{"formula": "TlLaO3", "sg": "P63cm", "xc": "hybrid DFT (HSE06)", "calculated direct gap E_g^dir [eV]": 2.47}
{"formula": "Na2MgO2", "sg": "P21/c", "xc": "DFT (r2SCAN)", "calculated direct gap E_g^dir [eV]": 3.02}
{"formula": "C5H3N3O2", "sg": "P21/c", "xc": "hybrid DFT (HSE06)", "calculated direct gap E_g^dir [eV]": 4.11, "calculated fundamental gap including spin–orbit effects [eV]": 4.11}
{"formula": "cubic perovskite KMnF3", "sg": "Pm-3m", "xc": "r2SCANh", "calculated direct gap E_g^dir [eV]": 4.66}
{"formula": "Yb4As2O", "sg": "I4/mmm", "xc": "hybrid DFT (HSE06)", "calculated direct gap E_g^dir [eV]": 0.57, "calculated fundamental gap including spin–orbit effects [eV]": 0.00}
{"formula": "C15H18N4", "sg": "P-1", "xc": "r2SCAN+rVV10", "calculated direct gap E_g^dir [eV]": 3.52}
{"formula": "K2ZnTiSe4", "sg": "I-4", "xc": "r2SCAN+rVV10", "calculated direct gap E_g^dir [eV]": 1.83}
{"formula": "CsBe2Cl5", "sg": "C2", "xc": "hybrid DFT (HSE06)", "calculated direct gap E_g^dir [eV]": 7.38, "calculated fundamental gap including spin–orbit effects [eV]": 7.36}
{"formula": "La2CrO6", "sg": "C2/c", "xc": "hybrid DFT (HSE06)", "calculated direct gap E_g^dir [eV]": 3.30, "calculated fundamental gap including spin–orbit effects [eV]": 3.29, "measured": "band gap = 2.39 eV (powder, diffuse reflectance absorption edge)"}
{"formula": "CaLa2CoO6", "sg": "P21/c", "xc": "r2SCAN+U", "calculated direct gap E_g^dir [eV]": 2.05}
{"formula": "K3Nd3P4S16", "sg": "C2/c", "xc": "r2SCAN+rVV10", "remark": "4f levels left out", "calculated direct gap E_g^dir [eV]": 2.73}
{"formula": "TiTa2O4N2", "sg": "P-1", "xc": "r2SCANh", "calculated direct gap E_g^dir [eV]": 3.36, "calculated fundamental gap including spin–orbit effects [eV]": 3.16, "volumetric mass density [g/cm³]": 9.01, "decomposition energy (negative if stable) [meV per atom]": 31}
{"formula": "BiNpBr6", "sg": "C2/m", "xc": "r2SCAN+rVV10", "calculated direct gap E_g^dir [eV]": 1.63, "calculated fundamental gap including spin–orbit effects [eV]": 0.66}
{"formula": "(H3O)Fe(H5O2)F5·2H2O", "sg": "Pc", "xc": "r2SCAN+U+rVV10", "calculated direct gap E_g^dir [eV]": 3.87}
{"formula": "Cu3AlO6", "sg": "R3", "xc": "hybrid DFT (HSE06)", "calculated direct gap E_g^dir [eV]": 2.26}
{"formula": "W2MoN6", "sg": "P-62m", "xc": "hybrid DFT (HSE06)", "calculated direct gap E_g^dir [eV]": 1.77}
{"formula": "SrDyAl3O7", "sg": "Cmm2", "xc": "hybrid DFT (HSE06)", "remark": "4f levels left out", "calculated direct gap E_g^dir [eV]": 6.13}
{"formula": "Rb2SrZn2S4", "sg": "C2/m", "xc": "hybrid DFT (HSE06)", "calculated direct gap E_g^dir [eV]": 3.34, "calculated fundamental gap including spin–orbit effects [eV]": 3.29}
{"formula": "KYPdCl6", "sg": "P312", "xc": "hybrid DFT (HSE06)", "calculated direct gap E_g^dir [eV]": 2.77}
{"formula": "LiPbAs", "sg": "R-3m", "xc": "hybrid DFT (HSE06)", "calculated direct gap E_g^dir [eV]": 0.12, "calculated fundamental gap including spin–orbit effects [eV]": 0.10, "calculated direct band gap with SOC [eV]": 0.13}
{"formula": "Rb2CoO4", "sg": "Pnma", "xc": "r2SCAN+U", "calculated direct gap E_g^dir [eV]": 0.51}
{"formula": "Pb7O4(BO3)Br3", "sg": "C2/c", "case": "on the r2SCAN structure", "xc": "CAM-B3LYP", "calculated direct gap E_g^dir [eV]": 5.61}
{"formula": "RbLaBe2F8", "sg": "R-3", "xc": "hybrid DFT (HSE06)", "calculated direct gap E_g^dir [eV]": 8.90, "calculated fundamental gap including spin–orbit effects [eV]": 8.78}
{"formula": "CsSc(SeO3)2", "sg": "Pnma", "case": "r2SCAN-optimized structure", "xc": "PBE0", "calculated direct gap E_g^dir [eV]": 6.65, "measured": "optical gap = 5.2 eV (298 K, UV-vis diffuse reflectance)"}